DFT results

formula; symmetry; case; theory; remark; result; measured
tetragonal SrLa2MgIr; P4/mmm; -; DFT (r2SCAN); -; "La 5d orbital occupancy per atom 2.4; occupied La 5d band centre relative to EF -1.85 eV; La 4f orbital occupancy per atom 0.2; occupied La 4f band centre relative to EF -1.95 eV; Ir 5d orbital occupancy per atom 8.1; occupied Ir 5d band centre relative to EF -2.94 eV"; -
orthorhombic CaLaZn4; Imm2; -; DFT (r2SCAN); -; "La 5d orbital occupancy per atom 3.1; occupied La 5d band centre relative to EF -1.83 eV; La 4f orbital occupancy per atom 0.2; occupied La 4f band centre relative to EF -1.10 eV; Zn 3d orbital occupancy per atom 10; occupied Zn 3d band centre relative to EF -7.23 eV"; -
Cs4K2BiAs; P-6m2; -; r2SCAN+rVV10; -; computed energy band gap 0.31 eV; -
triclinic La5Gd3O12; P1; -; DFT (r2SCAN); -; bulk modulus B 127 GPa; -
orthorhombic HfPS; Immm; -; r2SCAN+rVV10; -; volume per atom 17.5 Å³ per atom; -
Ca2PdSi; Amm2; -; DFT (r2SCAN); -; "Drude plasma frequency 3.74 eV; root-mean-square Fermi velocity 4.99 ×10⁵ m/s; ρλ 19.4 ×10⁻¹⁶ Ω m²; lowest plasma frequency ωp 1.90 eV; maximum plasma frequency 5.77 eV; resistivity × MFP along the best axis 9.11 ×10⁻¹⁶ Ω m²"; -
monoclinic Hf4NbC2N3; Cm; substitutional H impurity at the C site (site 1 of 2), substituted fraction x = 1/6; BEEF-vdW; doubtful: it includes the strain energy of another functional's geometry; substitution energy 1.78 eV; -
trigonal NaBe2In3F8; P-3m1; -; DFT (r2SCAN); -; "distance between the nearest beryllium and fluorine atoms 1.55 Å; distance between the nearest sodium and fluorine atoms 2.36 Å; distance between the nearest indium and fluorine atoms 2.39 Å"; -
cubic ZrCuAgZn; F-43m; -; DFT (r2SCAN); -; "L* (CIELAB colour) 71; CIELAB a* 3; b* (CIELAB color) 0.00; C*ab 3"; -
SnGeIn2S5; R3m; -; r2SCAN+rVV10; -; volume per atom 23.0 Å³ per atom; -
rhombohedral Tl2Ti(IO3)6; R-3; -; DFT (r2SCAN); -; "Froehlich coupling parameter of the electron polaron 6.27; average LO phonon energy 42 meV"; -
tetragonal GaAl2P2Sb; I-4m2; [001] axis strained uniaxially by -3.6%; rSCAN; -; volume per atom 22.8 Å³ per atom; -
La3CI5; P-1; -; r2SCAN+rVV10; -; bulk modulus B 20 GPa; -
tetragonal Y5ScIn4; P4/mmm; -; DFT (r2SCAN); -; "In 5p orbital occupancy per atom 2.3; occupied In 5p band centre relative to EF -2.09 eV"; -
trirutile Ta2VO6; -; -; DFT (r2SCAN); not the ground state; "largest single-site spin moment (m_max) 2.446 μB; median optical excitation energy 2.231 eV"; -
hexagonal DyPdZn; P-62m; -; DFT (r2SCAN); -; "mean Bader basin volume V_Bader of Dy 16.8 Å³; mean Bader basin volume V_Bader of Pd 23.6 Å³; mean Bader basin volume V_Bader of Zn 17.4 Å³"; -
trigonal Al6NP5; P3m1; -; DFT-PBEsol; -; "elastic constant C13 54.06 GPa; elastic constant C33 194.3 GPa; elastic constant C44 39.62 GPa; Voigt-Reuss-Hill Poisson ratio ν_VRH 0.309; empirically estimated Vickers hardness 6.180 GPa; longitudinal wave speed cL in a polycrystal 7.777 km/s"; -
trigonal SrLaCu2Si2(10-10) surface; P-3m1; outermost layer Cu (out of CuSi), subsurface Si (out of CuSi) and SrLa; DFT (r2SCAN); -; tensile surface stress τ averaged over in-plane directions 0.5 N/m; -
tetragonal Gd2Zr2O5Se2; I4/mmm; -; DFT (r2SCAN); -; "distance between the nearest zirconium and oxygen atoms 1.96 Å; distance between the nearest gadolinium and oxygen atoms 2.52 Å; distance between the nearest gadolinium and selenium atoms 2.98 Å"; -
tetragonal YScV2O8; I-4m2; -; hybrid DFT (HSE06); -; computed energy band gap 4.31 eV; -
tetragonal MnAl2Te4; I-42m; -; hybrid DFT (HSE06); -; magnetization M 0.00 Bohr magnetons per atom; -
monoclinic Mg13Mn; C2/m; -; DFT (r2SCAN); -; volume per atom 22.2 Å³ per atom; -
orthorhombic Y2Au3Zn2; Cmcm; -; DFT (r2SCAN); -; ρλ product along the least favorable axis 31.0 ×10⁻¹⁶ Ω m²; -
monoclinic lithium cobalt phosphate; C2/c; -; r2SCAN+U; -; magnetization M 0.00 Bohr magnetons per atom; LiCoPO4 (olivine, orthorhombic, Pnma): saturation moment per atom = 0.5143 μB (along b, pulsed-field magnetization)